First-principles data

## Mg$_{8}$Bi$_{2}$Te$_{5}$ [I$\bar{4}$m2]
HSE06, with r2SCAN's spin-orbit correction results
calculated absorber band gap in the cell: 1.03 eV

## ordered Sb$_{2}$Se$_{1.5}$S$_{1.5}$ [Pmc2$_{1}$]
HSE06, with r2SCAN's spin-orbit correction results
calculated absorber band gap in the cell: 1.42 eV
expt.: Sb2Se1.5S1.5 (alloy, Pnma): band gap = 1.33 eV (nanostructure, optical absorption)

## Ba$_{3}$Si$_{2}$As$_{4}$ [C2/c]
HSE06, with r2SCAN's spin-orbit correction results
calculated absorber band gap in the cell: 1.32 eV